| crystal | space group | case | method | remark | calculated band gap E$_g$ [eV] | experiment |
|---|---|---|---|---|---|---|
| monoclinic ZrNF | P2$_1$/c, No. 14 | - | HSE06 | - | 3.29 | - |
| hexagonal YF$_3$ | P6$_3$/mmc, No. 194 | lattice fixed to that of PuF$_3$ | PBE0-1/3 | - | 11.13 | - |
| rhombohedral Pb$_3$Sn$_2$S$_4$Se | R3m, No. 160 | biaxially strained by +0.8% in the (0001) plane | HISS | - | 0.43 | - |
| monoclinic KNdP$_4$O$_{12}$ | P2$_1$, No. 4 | - | HSE06 | 4f levels left out | 7.40 | - |
| C2H3CuN4S | P21/c | - | HSE06 | - | 3.62 | - |
| Pb3CdSSe3 | P4mm | +0.5% biaxial strain in the (001) plane | r²SCAN | - | 0.18 | - |
| orthorhombic Ti$_3$Ni(001) surface | Cmcm, No. 63 | film thickness 4.1 Å | HSE06 | - | 0.00 | - |
| trigonal KNaFe$_2$Br$_8$ | P$\bar{3}$, No. 147 | - | HSE06 | - | 3.10 | - |
| tetragonal BaPt$_2$Al$_2$(100) surface | P4/nmm, No. 129 | film thickness 4.4 Å | PBEsol | - | 0.00 | - |
| cubic Lu$_3$HfN$_4$ | Pm$\bar{3}$m, No. 221 | - | r²SCAN | - | 0.00 | - |
| rhombohedral Ag$_2$ZrCl$_6$ | R$\bar{3}$, No. 148 | biaxially strained by +2% in the (0001) plane | r2SCAN+D3(BJ) | - | 2.97 | - |
| CdAl2S4 | Pc | - | HSE06 | - | 4.00 | CdAl2S4 (I-4): band gap 3.94 eV (single crystal, 85 K, transmittance and reflectance) |
| monoclinic Ge$_2$ZrSnO$_6$ | Pm, No. 6 | - | SOGGA11-X | - | 5.59 | - |
| monoclinic MgHgS$_2$ | Cm, No. 8 | - | r2SCANh | - | 2.05 | - |
| InGaAs2 | P-4m2 | (100) surface, 14.5 Å film | AM05 | - | 0.60 | bulk Ga0.5In0.5As (alloy, F-43m): band gap 0.81 eV |
| orthorhombic TaPd$_2$(010) surface | Immm, No. 71 | film thickness 3.8 Å | rev-vdW-DF2 | - | 0.00 | - |
| orthorhombic La$_2$Rh$_5$Ge$_4$ | Fmmm, No. 69 | - | r²SCAN | - | 0.00 | - |
| γ-InSe | R3m, No. 160 | - | HSE06 | - | 1.15 | band gap 1.29 eV (γ) |
| trigonal YAlTeO$_6$ | P$\bar{3}$1c, No. 163 | - | HSE06 | - | 5.64 | - |
| La5CoAu2N | Cmc21 | - | r²SCAN | - | 0.00 | - |
| hexagonal LaOs$_2$B$_2$ | P6$_2$22, No. 180 | - | r2SCAN+rVV10 | - | 0.00 | - |
| monoclinic Na$_2$LiScF$_6$ | P2$_1$/c, No. 14 | - | r²SCAN | - | 7.89 | - |
| monoclinic K$_4$Ti$_4$OBr$_{12}$ | C2/m, No. 12 | - | HSE06 | - | 1.95 | - |
| tetragonal SrYGa$_4$(100) surface | I$\bar{4}$m2, No. 119 | film thickness 6.3 Å | r²SCAN | - | 0.00 | - |
| orthorhombic Hf$_3$Fe | Cmcm, No. 63 | +3% biaxial strain parallel to (001), zero out-of-plane strain | PBEsol | - | 0.00 | - |
| B3 BeTe | - | - | HSE06+D3 | - | 2.53 | band gap 2.8 eV (zinc blende, 300 K, indirect, optical reflection) |
| monoclinic TlMoF$_4$ | P2$_1$/c, No. 14 | - | r²SCAN | - | 2.37 | - |
| orthorhombic SbO(PO$_4$) | Fddd, No. 70 | - | r²SCAN | - | 3.35 | - |
| anticotunnite Li$_2$O | - | biaxially strained by +3% in the (100) plane | HSE06 | - | 6.87 | unstrained Li2O (Fm-3m): band gap 8.0 eV (single crystal) |
| rhombohedral MgSi$_3$S$_2$ | R$\bar{3}$m, No. 166 | - | r²SCAN | - | 1.08 | - |
| cubic KCu$_3$S$_2$ | Fd$\bar{3}$m, No. 227 | - | HSE06 | - | 2.60 | KCu3S2 (C2/m): band gap 1.46 eV (powder, UV-vis absorption) |
| orthorhombic Cs$_2$CrO$_4$ | Pnma, No. 62 | - | PBE0 | - | 5.57 | - |